HfNbPt4 in C2/m / DFT (r2SCAN) / field gradient Vzz (Hf) -2.69 ×10²¹ V/m² / quadrupole coupling size (Hf) 219 MHz / highest NQR line (Hf) 46.8 MHz / field gradient Vzz (Nb) 1.36 ×10²¹ V/m² / field gradient's asymmetry (Nb) 0.43
tetragonal Ta<sub>2</sub>RuPtSn<sub>2</sub> in I-42d, C<sub>Sn</sub>, in the growth limit that most favours this defect / r2SCAN with HSE06 band edges (remark: further charges may be stable) / formation energy with Fermi level in mid gap 5.97 eV
hexagonal YAu<sub>6</sub>Zn<sub>6</sub> in P6/mmm / DFT (r2SCAN) / permittivity at 633 nm (ε1) -17 / permittivity at 633 nm (ε2) 21
cubic HfMoCr<sub>4</sub> in F-43m / DFT (r2SCAN) / states at the Fermi level 0.87 per eV per atom
amorphous Hf50La39Al11 oxynitride with 13% N / r2SCAN+rVV10 (remark: a learned potential made the glass) / harmonic heat capacity (500 K) 0.346 J/(g K) / harmonic heat capacity (600 K) 0.356 J/(g K)
TaNbCo3Cu in R3m, +3% biaxial strain in the (0001) plane / HSE12s (remark: without LO-TO splitting) / highest zone-center phonon 403 cm⁻¹
tetragonal ordered Mg<sub>0.5</sub>Zn<sub>0.5</sub>Te in P-4m2, electron carriers / HSE06 + SOC / Seebeck coefficient at 900 K (doping 1e+18 per cm³) -448 μV/K / Seebeck coefficient at 900 K (doping 1e+19 per cm³) -265 μV/K / Seebeck coefficient at 900 K (doping 1e+20 per cm³) -146 μV/K
rhombohedral Pb<sub>3</sub>Sn<sub>2</sub>S<sub>3</sub>Se<sub>2</sub> in R3m, P = 2 GPa / PET-OMAD-S (machine-learned potential) / lowest optical phonon at the zone centre (negative if imaginary) 36.30 cm⁻¹
orthorhombic CaMgB<sub>14</sub> in Imma, (110) surface plane, half a plane of Mg termination above 2 B, from the bulk band edges / DFT (r2SCAN) / surface electron affinity 3.76 eV
cubic LaCd (100) contact to hexagonal Si<sub>3</sub>N<sub>4</sub> (10-10) / r2SCAN+rVV10 with HSE06 band edges (remark: this method failed a lab check: a barrier's change between two metals on one substrate) / electron barrier 3.21 eV / hole barrier 2.58 eV
Th2S3-type Ti<sub>2</sub>O<sub>3</sub> / r2SCAN+U / volume 9.2 Å³ per atom; vs experiment: Ti2O3 (R-3c): volume = 10.53 Å³/atom (diffraction)
Fe4Pd4Pt5 in I4/m / DFT-PBEsol / magnetic moment 1.17 μB per atom
zircon LuVO<sub>4</sub>, Vac<sub>O</sub> / hybrid DFT (HSE06) (remark: further charges may be stable) / transition level above valence band (+1/0) 3.69 eV
orthorhombic Sn<sub>2</sub>O(CN<sub>2</sub>) in Pccn, O<sub>i</sub> / hybrid DFT (HSE06) (remark: further charges may be stable) / transition level above valence band (0/-2) 0.83 eV / transition level below conduction band (0/-2) 1.17 eV
tetragonal Ca<sub>5</sub>MgZn in P4/mmm / DFT (r2SCAN) / absorption of a small sphere in water (400 to 700 nm) 53 μm²/μm³ / absorption of a small sphere in water (700 to 1350 nm) 6.0 μm²/μm³
CuMg4O5 in I4/mmm / r2SCAN+DMFT at 600 K / magnetic ions' share of the states at the poorer edge of the gap by DMFT, taken as 0 if there is no gap or a wide band sets it 48 %